Calculated properties

FeTi2O5 (Cmcm) / r2SCAN+U / bulk modulus B 185 GPa
Pd4Ge (P-1) / r²SCAN / calculated band gap E_g 0.00 eV
ScGe (Immm) / r²SCAN / reflectivity (450 nm) 46 % / reflectivity (550 nm) 49 % / reflectivity (633 nm) 51 % / reflectivity (650 nm) 50 %
double perovskite Ca₂NiWO₆ / r2SCAN+U, at 300 K with vibrations / atomic volume at 300 K with phonon contributions (r2SCAN+U) 11.63 Å³/atom; vs expt.: volume 11.50 Å³/atom (diffraction)